DFT results

* La2NSeF in C2/m, absolute temperature 600 K: r2SCAN cubic forces at classical thermal displacements percent of harmonic 21, four phonon percent of heat carrying phonons scattering 17, tunnelling percent of conductivity 15
* AlTi4N3 in P63/mmc: r2SCAN bulk modulus 213 GPa [experiment: bulk modulus 216 GPa (powder, synchrotron X-ray diffraction in a diamond anvil cell to 55 GPa)]
* Bi2NiMnO6 in P21/c, (010) surface, ending in O over O: r2SCAN+U surface energy 1.0 J/m2
* SnTe2S6 in C2/m, (20-1) surface, ending in 2 S over S: r2SCAN+rVV10 surface energy 0.1 J/m2